With r2SCAN meta-GGA, we obtain for YMoN3 (C2/c) a lattice thermal conductivity along a at 300 K by the Boltzmann equation in r2SCAN of 5.25 W/(m K), a lattice thermal conductivity along b at 300 K by the Boltzmann equation in r2SCAN of 4.23 W/(m K), a lattice thermal conductivity along c at 300 K by the Boltzmann equation in r2SCAN of 8.34 W/(m K), a free path beyond which half of the heat is carried at 300 K by the Boltzmann equation in r2SCAN of 29.4 nm, a mean lattice thermal conductivity with one isotope of each element at 300 K by the Boltzmann equation in r2SCAN of 6.06 W/(m K) and a share of the heat-carrying phonons' scattering that is by four-phonon collisions at 300 K by the Boltzmann equation in r2SCAN of 5.0 %.
With r²SCAN+rVV10, we obtain for Ag2GaAlTe4 (I-4) a lattice thermal conductivity along a at 300 K by the Boltzmann equation in r2SCAN of 1.63 W/(m K), a lattice thermal conductivity along b at 300 K by the Boltzmann equation in r2SCAN of 1.63 W/(m K), a lattice thermal conductivity along c at 300 K by the Boltzmann equation in r2SCAN of 1.51 W/(m K), a free path beyond which half of the heat is carried at 300 K by the Boltzmann equation in r2SCAN of 55.4 nm, a mean lattice thermal conductivity with one isotope of each element at 300 K by the Boltzmann equation in r2SCAN of 1.59 W/(m K) and a share of the heat-carrying phonons' scattering that is by four-phonon collisions at 300 K by the Boltzmann equation in r2SCAN of 25.5 %.
Calculations on magnesium antimonide (Mg3Sb2) (P-3m1, no. 164) with r²SCAN+rVV10 yield a lattice thermal conductivity along a at 300 K by the Boltzmann equation in r2SCAN of 1.54 W/(m K), a lattice thermal conductivity along b at 300 K by the Boltzmann equation in r2SCAN of 1.54 W/(m K), a lattice thermal conductivity along c at 300 K by the Boltzmann equation in r2SCAN of 1.57 W/(m K), a free path beyond which half of the heat is carried at 300 K by the Boltzmann equation in r2SCAN of 7.5 nm, a mean lattice thermal conductivity with one isotope of each element at 300 K by the Boltzmann equation in r2SCAN of 1.57 W/(m K) and a share of the heat-carrying phonons' scattering that is by four-phonon collisions at 300 K by the Boltzmann equation in r2SCAN of 13.9 %. In experiments on Mg3Sb2 (P-3m1), the thermal conductivity is 1.55 W/(m K) (single crystal, in the basal plane, steady state below 300 K) and the thermal conductivity is 1.4 W/(m K) (300 K).
With r²SCAN+rVV10, we obtain for Ge(SeO4)2 (C2/c, no. 15) a lattice thermal conductivity along a at 300 K by the Boltzmann equation in r2SCAN of 3.37 W/(m K), a lattice thermal conductivity along b at 300 K by the Boltzmann equation in r2SCAN of 1.32 W/(m K), a lattice thermal conductivity along c at 300 K by the Boltzmann equation in r2SCAN of 7.01 W/(m K), a free path beyond which half of the heat is carried at 300 K by the Boltzmann equation in r2SCAN of 17.5 nm, a mean lattice thermal conductivity with one isotope of each element at 300 K by the Boltzmann equation in r2SCAN of 3.07 W/(m K) and a share of the heat-carrying phonons' scattering that is by four-phonon collisions at 300 K by the Boltzmann equation in r2SCAN of 15.2 %.
Calculations on SrCu2O2 (I41/amd) with r2SCAN meta-GGA yield a lattice thermal conductivity along a at 300 K by the Boltzmann equation in r2SCAN of 2.43 W/(m K), a lattice thermal conductivity along b at 300 K by the Boltzmann equation in r2SCAN of 2.43 W/(m K), a lattice thermal conductivity along c at 300 K by the Boltzmann equation in r2SCAN of 2.65 W/(m K), a free path beyond which half of the heat is carried at 300 K by the Boltzmann equation in r2SCAN of 8.9 nm, a mean lattice thermal conductivity with one isotope of each element at 300 K by the Boltzmann equation in r2SCAN of 2.51 W/(m K) and a share of the heat-carrying phonons' scattering that is by four-phonon collisions at 300 K by the Boltzmann equation in r2SCAN of 20.6 %.
With r2SCAN meta-GGA, we obtain for Sr3La4O9 (Cc, no. 9) a lattice thermal conductivity along a at 300 K by the Boltzmann equation in r2SCAN of 2.44 W/(m K), a lattice thermal conductivity along b at 300 K by the Boltzmann equation in r2SCAN of 2.43 W/(m K), a lattice thermal conductivity along c at 300 K by the Boltzmann equation in r2SCAN of 2.39 W/(m K), a free path beyond which half of the heat is carried at 300 K by the Boltzmann equation in r2SCAN of 23.6 nm, a mean lattice thermal conductivity with one isotope of each element at 300 K by the Boltzmann equation in r2SCAN of 2.41 W/(m K) and a share of the heat-carrying phonons' scattering that is by four-phonon collisions at 300 K by the Boltzmann equation in r2SCAN of 7.5 %.
Calculations on MgHgTe2 (P-4m2, no. 115) with r2SCAN meta-GGA yield a lattice thermal conductivity along a at 300 K by the Boltzmann equation in r2SCAN of 1.50 W/(m K), a lattice thermal conductivity along b at 300 K by the Boltzmann equation in r2SCAN of 1.50 W/(m K), a lattice thermal conductivity along c at 300 K by the Boltzmann equation in r2SCAN of 1.11 W/(m K), a free path beyond which half of the heat is carried at 300 K by the Boltzmann equation in r2SCAN of 14.6 nm, a mean lattice thermal conductivity with one isotope of each element at 300 K by the Boltzmann equation in r2SCAN of 1.39 W/(m K) and a share of the heat-carrying phonons' scattering that is by four-phonon collisions at 300 K by the Boltzmann equation in r2SCAN of 33.0 %.
Calculations on Te2SO7 (Pmn21, no. 31) with r²SCAN+rVV10 yield a lattice thermal conductivity along a at 300 K by the Boltzmann equation in r2SCAN of 1.62 W/(m K), a lattice thermal conductivity along b at 300 K by the Boltzmann equation in r2SCAN of 1.50 W/(m K), a lattice thermal conductivity along c at 300 K by the Boltzmann equation in r2SCAN of 2.08 W/(m K), a free path beyond which half of the heat is carried at 300 K by the Boltzmann equation in r2SCAN of 15.6 nm, a mean lattice thermal conductivity with one isotope of each element at 300 K by the Boltzmann equation in r2SCAN of 1.74 W/(m K) and a share of the heat-carrying phonons' scattering that is by four-phonon collisions at 300 K by the Boltzmann equation in r2SCAN of 15.0 %.